{"formula": "Pt₅P₂", "sg": "C2/c", "xc": "PBE", "mass density [g/cm3]": 15.04, "energy above the lowest-energy combination of other phases [meV atom⁻¹]": 174, "cohesion energy [eV atom⁻¹]": 5.18, "density of states at the Fermi energy [per eV per atom]": 0.48}
{"formula": "BiVO₄", "sg": "P4/nbm", "xc": "PBE", "formation energy per atom [eV atom⁻¹]": -1.9}
{"formula": "ZnIn₄Sb₅", "sg": "I4̄", "xc": "r2SCAN+rVV10", "mass density [g/cm3]": 5.70, "energy above the lowest-energy combination of other phases [meV atom⁻¹]": 29, "cohesion energy [eV atom⁻¹]": 2.75, "density of states at the Fermi energy [per eV per atom]": 0.31}
{"formula": "YTiGe", "sg": "P4/nmm", "xc": "r2SCAN", "mass density [g/cm3]": 5.50, "energy above the lowest-energy combination of other phases [meV atom⁻¹]": -51, "cohesion energy [eV atom⁻¹]": 5.04, "density of states at the Fermi energy [per eV per atom]": 0.37}
{"formula": "Cs₂Pb₂Si₄O₁₁", "sg": "C2/m", "xc": "r2SCAN", "atomic volume [Å^3/atom]": 18}
{"formula": "CoMnF₄", "sg": "Cm", "xc": "r2SCAN+U", "formation energy per atom [eV atom⁻¹]": -2.6}
{"formula": "GaSn₃F₉", "sg": "R3̄", "xc": "r2SCAN+rVV10", "mass density [g/cm3]": 4.74, "cohesion energy [eV atom⁻¹]": 4.23}
{"formula": "Be3B3C3N", "sg": "P63/mmc", "xc": "r2SCAN", "atomic volume [Å^3/atom]": 8}
{"formula": "Janus SnSSe", "xc": "PBE+D3(BJ)", "softest optical mode frequency at q = 0 (negative if unstable) [cm-1]": 143.3}
{"formula": "MnFe3", "sg": "P4/mmm", "xc": "PBEsol", "softest optical mode frequency at q = 0 (negative if unstable) [cm-1]": 207.5}
{"formula": "HfZr₂N₃", "sg": "P3̄m1", "xc": "r2SCAN", "ρph(300 K) in the ab plane [μΩ·cm]": 16.92, "c-axis resistivity due to electron-phonon scattering at 300 K [μΩ·cm]": 18.01, "λ": 0.872, "mean free path le of conduction electrons at 300 K [nm]": 4.514}
{"formula": "MgZn₅O₆", "sg": "Cm", "xc": "PBE", "hole conductivity effective mass (directional harmonic mean) [m₀]": 0.610}
{"formula": "IrSn", "sg": "P2₁3", "xc": "PBE", "mass density [g/cm3]": 14.45, "energy above the lowest-energy combination of other phases [meV atom⁻¹]": 155, "cohesion energy [eV atom⁻¹]": 5.30, "density of states at the Fermi energy [per eV per atom]": 0.18}
{"formula": "K₂Hg₇", "sg": "P3̄m1", "xc": "anisotropic Eliashberg theory in PBEsol", "Tc (aniso. Eliashberg) [K]": 1.5}
{"formula": "NiBe", "sg": "Pm3̄m", "experiment": "density = 6.25 g/cm³ (B2)", "xc": "PBE", "mass density [g/cm3]": 6.32, "cohesion energy [eV atom⁻¹]": 4.71, "density of states at the Fermi energy [per eV per atom]": 0.60}
{"formula": "BiInSe2Te", "sg": "R3m", "xc": "PBE+D3(BJ)", "mass density [g/cm3]": 7.138, "average nearest-neighbor distance [Å]": 2.851, "cell parameter a [Å]": 4.155, "unit cell dimension c [Å]": 28.44, "mean distance between the indium site and the 6 closest atoms [Å]": 2.910}
{"formula": "KF", "sg": "Fm-3m", "experiment": "highest zone-centre phonon = 185.8 cm⁻¹", "xc": "PET-OMAD-S (machine-learned potential)", "remark": "without LO-TO splitting", "maximum zone-center phonon frequency (no LO-TO splitting) [cm-1]": 175}
{"formula": "vacancy on a fourfold site neighboring Ti in HfO₂ for Δμ(O) = −4 eV", "xc": "VASP (HSE06 single points, Freysoldt)", "first-electron relaxation energy [eV]": 1.20, "optical trap depth of the first electron [eV]": 3.54}
{"formula": "MoRuCo₂", "sg": "P4/mmm", "xc": "SevenNet-l3i5 (machine-learned potential)", "formation energy per atom [eV atom⁻¹]": 0.0}
{"formula": "KTiS2", "sg": "P-3m1", "xc": "PET-MAD-S 1.6 (machine-learned potential)", "softest optical mode frequency at q = 0 (negative if unstable) [cm-1]": 112.8}
{"formula": "Ti₂MnCo (110)", "sg": "P4/mmm", "case": "4.2 Å slab", "xc": "PBE", "E_surf [J m⁻²]": 2.2}
{"formula": "ordered Ta₀.₅Nb₀.₅C", "sg": "P4̄m2", "xc": "PBEsol", "ρ0λ averaged over transport directions [10⁻¹⁶ Ω m²]": 10.14, "basal-plane ρλ [10⁻¹⁶ Ω m²]": 9.926, "out-of-plane (c-axis) ρλ product [10⁻¹⁶ Ω m²]": 10.61, "Poisson's ratio (Hill)": 0.351, "aggregate compressional wave velocity VP [km s⁻¹]": 6.050, "polycrystalline shear wave velocity [km s⁻¹]": 2.897}
{"formula": "spinel CdSc₂S₄", "experiment": "band gap = 2.3 eV (spinel)", "xc": "HSE06", "calculated E_gap [eV]": 2.0}
{"formula": "RhAsS", "sg": "Pca2₁", "case": "temperature: 300", "xc": "r2SCAN", "4-phonon to total scattering rate ratio for heat-carrying modes (phonon BTE, r2SCAN, 300 K) [%]": 2, "phonon mean free path at which the normalized cumulative κL reaches 0.5 (BTE with r2SCAN, T = 300 K) [nm]": 130.7}